Formula, Symmetry, Case, experimental value, Method, Remark, Calculated energy gap [eV]
intermetallic Ta₂VRe₂, "I4/mmm, #139", -, -, DFT (r2SCAN), -, 0.00
O₂Te, "P3̄m1, #164", -, O2Te (amorphous): optical gap 3.79 eV (UV optical absorption), hybrid DFT (HSE06), -, 0.32
Rb₃CaV₂O₈ (rubidium calcium vanadium oxide), "C2/m, #12", -, -, DFT (r2SCAN), -, 1.34
BFe₂SiY, "I4mm, #107", "(100) surface plane, 7.4-Å-thick slab", -, MGGAC, -, 0.00
TiFeRuGe (titanium iron ruthenium germanide), "F4̄3m, #216", -, -, hybrid DFT (HSE06), -, 1.34
Ir₅Al₄Ge (iridium aluminum germanide), "P4/mmm, #123", "uniaxial strain ∥ [110]: +2%, transverse dimensions constant", -, DFT (r2SCAN), -, 0.00
At₆Br₃LaSc₂, "Cm, #8", -, -, DD-RSH-CAM, -, 2.38
CuAlTe1.25S0.75, I-42d, random alloy, -, hybrid DFT (HSE06), -, 2.03
β-O₃U, "P2₁, #4", -, band gap 2.17 eV (experimental value quoted from Idriss), SCAN, it relaxed far from the starting structure, 1.79
KLiAg₂Cl₄ (potassium lithium silver chloride), "I222, #23", -, -, hybrid DFT (HSE06), -, 2.72
FO₃SbSe, "P2₁/m, #11", -, -, hybrid DFT (HSE06), -, 4.81
C10H14AuF3N5O2P, P-1, -, -, r2SCAN+rVV10, -, 3.37